DFT results

1. trigonal nickel chromium sulfide Ni3Cr2S6 (space group P-31m): r²SCAN+rVV10 mass density 4.71 g/cc, E_coh 4.39 eV per atom
2. cubic Laves phase Ir2Zr, compare: structure: LDA against the same structure ΔE (LDA) relative to the lower-lying structure reported for this attempt 121 meV/atom
3. cubic GaSb, ε_biax = +2.4% in the (001) plane: PBE+D3 V/N 30 Å3/atom
4. tetragonal lanthanum titanium osmium oxide LaTiOsO6 (space group P4_2/m): r2SCAN maximum on-site magnetic moment 1.17 Bohr magnetons, saturation magnetization 0.00 T, energy gain of the FM state over the most stable alternative spin configuration -176.3 meV per magnetic atom
5. Cs2ZnF4 (space group Pnma): r2SCAN calculated bandgap energy 5.8 eV
6. rhombohedral cadmium mercury sulfide CdHgS2 (space group R3m): PBEsol V/N 25 Å3/atom
7. rhombohedral sodium lithium niobium oxide NaLiNb2O6 (space group R3), ε_biax = +1.6% in the (0001) plane: PBE calculated minimum direct energy gap 3.940 eV
8. KAuS5 (space group Ibam), +2.4% shear strain between [010] and [001]: PBE (remark: doubtful: the differences between the cells may be largely numerical noise or rounding) direction-averaged hole mass mh (harmonic mean) 1.795 m_e
9. tetragonal intermetallic Ti2VAu (space group P4_2/mmc), wavelength: 633, thickness: 10: r2SCAN minimum plasma energy over polarizations 2.44 eV, reflectivity R(λ = 633 nm) 69 %, LSPR quality factor −ε′/ε″ (λ = 633 nm) 0.46, CIELAB L* 85, red–green coordinate a* 0.00, b* value 7
10. tetragonal BiBa2O3I (space group P4/nmm): r²SCAN+rVV10 total magnetic moment per atom 0.0 Bohr magnetons per atom
11. orthorhombic manganese vanadium oxide MnVO3 (space group Cmcm), transition: Curie: r²SCAN+U fit to orders, mean field MFA Curie temperature from a fit to different magnetic orderings 155 K
12. Mg4FeO5 (space group P-1): r²SCAN+U ΔEf -2.7 eV per atom
13. orthorhombic titanium molybdenum silicide TiMoSi2 (space group Pmn2_1), neutral V_{Si} (next to 3 Mo, 2 Si and 4 Ti), 32-site supercell: PBE electronic density of states near the Fermi level (within about 0.4 eV) 0.654 states/eV per atom
14. orthorhombic NaGe2N3 (space group Cmc2_1): PBE mass density 4.62 g/cc, E_compound − E_competing phases -114 meV/atom, E_coh 4.24 eV per atom
15. tetragonal intermetallic Na2Au2In (space group P4/mbm): r2SCAN total magnetic moment per atom 0.0 Bohr magnetons per atom
16. orthorhombic tantalum arsenide TaAs (space group Fdd2): PBE V/N 18 Å3/atom
17. tetragonal intermetallic Li2BaPt2 (space group P4/mmm): r2SCAN mass density 8.72 g/cc, E_compound − E_competing phases -5 meV/atom, E_coh 4.01 eV per atom, Fermi-level density of states 0.24 per eV per atom
18. cubic zinc oxide ZnO (space group F-43m), +2% biaxial strain parallel to (001), zero out-of-plane strain: r2SCAN electron effective mass m* 0.17 m_e [measured: unstrained ZnO (wurtzite, P63mc): electron mass 0.28 m_e (isotropic)]
19. tetragonal PtK2H2F2 (space group I4/mmm): r2SCAN mass density 5.29 g/cc, E_compound − E_competing phases 243 meV/atom, E_coh 3.42 eV per atom, Fermi-level density of states 0.11 per eV per atom
20. body-centered cubic V: PBEsol electronic density of states near the Fermi level (within about 0.4 eV) 1.574 states/eV per atom, isotropically averaged Drude plasma energy 8.431 eV, ρ × λ (directional average) 3.364 10⁻¹⁶ Ω m² [measured: plasma energy 5.16 eV (Drude fit by eye to infrared optical constants)]
21. AlB2-type MgB2 (space group P6/mmm), at 10 GPa: r2SCAN lowest zone-center optical phonon frequency (negative if imaginary) 378.3 cm-1, phonon contribution to the basal-plane electrical resistivity at 300 K 5.129 μΩ cm, ρph(300 K) along c 4.860 μΩ cm, λep 0.595, mean free path le of conduction electrons at 300 K 22.59 nm [measured: MgB2 (AlB2 type, P6/mmm) at ambient pressure: resistivity 10 μΩ cm (300 K, clean sample); MgB2 (P6/mmm) at ambient pressure: electron–phonon coupling constant 0.89 (polycrystal, 87.7% dense, by McMillan's formula, McMillan formula with Tc = 39 K)]
22. monoclinic intermetallic Li2Mn4Au3 (space group C2): r2SCAN maximum on-site magnetic moment 4.01 Bohr magnetons, saturation magnetization 0.00 T, absolute spin polarisation at the Fermi level 0.0 %, energy gain of the FM state over the most stable alternative spin configuration -309 meV per magnetic atom
23. orthorhombic Mn2Cs3GeCl9 (space group Amm2), transition: Néel: r²SCAN+rVV10 fit to orders, Monte Carlo antiferromagnetic ordering temperature T_N by total-energy mapping 106 K
24. HfTi3C4 (space group P4/mmm): PET-MAD-S 1.6 (machine-learned potential) lowest zone-center optical phonon frequency (negative if imaginary) 135.7 cm-1
25. kesterite-type SnZnCu2S4: r²SCAN+rVV10 mass density 4.66 g/cc, E_compound − E_competing phases 2 meV/atom, E_coh 3.79 eV per atom [measured: density 4.61 g/cm³ (tetragonal)]
26. TiNi2B (space group Fm-3m): r2SCAN electronic density of states near the Fermi level (within about 0.2 eV) 0.680 states/eV per atom, mean carrier speed at the Fermi energy 2.712 10⁵ m/s
27. hexagonal BaCaC2O6 (space group P6_3/m): DD-r²SCANH with spin-orbit coupling calculated bandgap energy 8.9 eV
28. orthorhombic sodium iron selenide NaFeSe2 (space group Pna2_1): r²SCAN+rVV10 maximum on-site magnetic moment 3.46 Bohr magnetons, saturation magnetization 0.00 T, energy gain of the FM state over the most stable alternative spin configuration -436.6 meV per magnetic atom
29. NaCl-type ScC: PBE mass density 3.69 g/cc, E_coh 6.14 eV per atom, Fermi-level density of states 0.71 per eV per atom [measured: density 3.59 g/cm³]
30. rhombohedral manganese oxide MnO (space group R-3m): PBE maximum atom-resolved spin moment 4.057 Bohr magnetons [measured: ordered moment 4.45 μB (AF rB1 (rhombohedrally distorted B1), for Mn)]
31. trigonal lithium manganese zinc phosphide LiMn2Zn2P3 (space group P3m1): r²SCAN+rVV10 E_compound − E_competing phases 58 meV/atom
32. rhombohedral BeP2N4 (space group R-3): r2SCAN ΔEf -0.9 eV per atom